Simulation summary

r2SCAN meta-GGA predicts that K2SbF6 (P42/mnm) has an average volume per atom of 20 Å³ per atom.
r2SCAN meta-GGA gives MgZnO2 (R3m) (-1.5% uniaxial strain along [11-20]) a mean lateral strain ε_lat of 0.503 %.
r2SCAN meta-GGA gives a single niobium impurity atom in L12 Al3Ti (Pm-3m) (remark: it replaces Ti; with a chemical potential of -1.63 eV for the replaced atom) a solution energy referenced to the solute's elemental chemical potential of -1.24 eV.
r2SCAN meta-GGA gives Ca3Cu3(PO4)4 (P21/c) an E above hull of 0.0 meV/atom, an energy of cohesion of 5.38 eV/atom and a volumetric mass density of 3.61 g/cm3.
r²SCAN with spin–orbit coupling gives mobile holes (h⁺) in TaSr3LiO6 (R-3c) a largest ratio of power factor to scattering time at 300 K of 15 ×10¹⁰ W/(m K² s), a largest ratio of power factor to scattering time at 600 K of 21 ×10¹⁰ W/(m K² s) and a largest ratio of power factor to scattering time at 900 K of 22 ×10¹⁰ W/(m K² s).
r2SCAN meta-GGA predicts that Ga6PtNi (C2/m) has a G of 27.5 GPa, a Young's modulus of 74.4 GPa, a Poisson's ratio of 0.35, a volumetric mass density of 8.20 g/cm3, a bulk modulus of 75.7 GPa and a universal anisotropy index (5G_V/GR + KV/KR − 6) of 2.1.
r2SCAN meta-GGA predicts that NiMn3Nb2 (P63/mmc) has an average volume per atom of 14 Å³ per atom.
HSE06 hybrid DFT predicts that the (010) surface of Ca2MgWO6 (P21/c) (ending in O over O, from the bulk band edges) has a surface IP of 8.1 eV.
r2SCAN meta-GGA gives GaPt2SrSi (P4/nmm) a width of the photon-energy range with hyperbolic dispersion of 0.00 eV and an average interband ε₂ between 800 and 2500 nm of 42.
r2SCAN meta-GGA predicts that the (100) surface of BaMg2F6 (P4/mmm) (ending in half a plane of BaF2 over Mg2F4) has a surface relaxation Δz of the outer F atoms (relative to the slab center, outward positive) of -0.04 Å and a surface relaxation Δz of the outer Ba atoms (relative to the slab center, outward positive) of -0.10 Å.
r²SCAN+rVV10 predicts that AuCuFe2P2 (Cm) has a formation energy of -0.2 eV/atom.
optB86b-vdW predicts that KSb (P21/c) has a formation energy of -0.5 eV/atom. Experimentally, it has a formation enthalpy of -82.42 kJ/mol (298.15 K, National Bureau of Standards selected value).
PBEsol+DMFT at 600 K with J = 0.1 eV and a fixed double counting, paramagnetic predicts that NbMo6S8 (R-3) (j: 0.1, double counting: fixed, bands: pbesol, kelvin: 600) has a band gap of the paramagnetic state from DMFT of 0.0 eV, a correlation-induced mass enhancement calculated with DMFT of 1.47, a linear specific-heat coefficient γ (DMFT, per f.u.) of 29.2 mJ/(mol K²), a largest long-lived local moment along one axis in paramagnetic DMFT of 0.73 Bohr magnetons and a largest equal-time local moment ⟨m_z²⟩^(1/2) from dynamical mean-field theory (DMFT) of 1.66 Bohr magnetons. When NbMo6S8 (Chevrel phase, R-3) is measured, the band gap is 0 eV (a metal, no gap).
r²SCAN+rVV10 gives SnHgAg2Te2S2 (Fmm2) (remark: has imaginary modes) a min. phonon freq. (imag. as negative) of -12 cm^-1.
r2SCAN meta-GGA gives La3Si2 (P4/mbm) a tensile strain at maximum stress of 36 % and an ideal tensile strength along the c axis of 11.4 GPa.
r²SCAN+rVV10 gives AgGaSiSe4 (I-4) (at 600 K) a κL of 0.98 W/(m K), a lattice thermal conductivity κ_pure of isotopically pure material of 0.98 W/(m K), a lattice thermal conductivity of a polycrystal with 100 nm grains of 0.74 W/(m K), a lattice component of thermal diffusivity of 0.60 mm²/s, an isochoric heat capacity Cv of 1.63 MJ/(m³ K) and an anharmonic phonon line width in % of frequency (heat-capacity-weighted average) of 5.5.
r2SCAN meta-GGA gives W3V2 (P-1) a L* of 79, a CIELAB a* (+ red, − green) of 1, a CIELAB b* of 1 and a C*ab of 2.
optB86b-vdW predicts that Os2CsO6 (Fd-3m) has an a-axis lattice constant of 10.185 Å. As measured, it has a = 10.148 Å (beta-pyrochlore, cubic, 300 K, powder XRD).
r2SCAN meta-GGA gives SnSi2Ge2O9 (C2) (remark: doubtful) a direction-averaged hole mass mh (harmonic mean) of 3.175 m_0.
r2SCAN meta-GGA predicts that Al2Zn3Sr2 (C2/m) has a width of the photon-energy range with hyperbolic dispersion of 0.00 eV and an average interband ε₂ between 800 and 2500 nm of 37.
r2SCAN meta-GGA predicts that the (10-1) Sn6Co4Mn surface (Cm) (remark: on the Mn side of (10−1), N next to Mn, H to Co) has a ΔE‡_diss(NH3*, r²SCAN) of 1.15 eV, a r2SCAN NH3(g) dissociative chemisorption barrier of 0.16 eV and a TS energy for NH3 bond scission calculated with the r2SCAN meta-GGA of 0.157 eV.
r²SCAN shifted to the HSE06 gap predicts that HfCaO3 (P4mm) has a static index of refraction (electronic only) of 1.92, an optical dielectric constant of 3.70, a refractive index n (λ = 589 nm) of 1.96, a long-wavelength Δn of 0.011, a birefringence (λ = 589 nm) of 0.012 and an Abbe number of 41.
r2SCAN meta-GGA gives Ir4Si5 (P-4c2) an average volume of iridium atoms by Bader partitioning of 20.6 Å3 and an average volume of silicon atoms by Bader partitioning of 10.3 Å3.
r²SCAN with spin–orbit coupling predicts that Pd2Rh2Ni (P-3m1) has a magnetocrystalline anisotropy energy per unit volume of 1.97 MJ/m³, a magneto-crystalline anisotropy energy E_MCA of 0.29 meV per magnetic atom, a μ₀H_K of 7.7 T, a dimensionless magnetic hardness (κ) of 2.44, a theoretical maximum energy product of 83 kJ/m³ and a magnetic polarization J (spin only) of 0.64 T.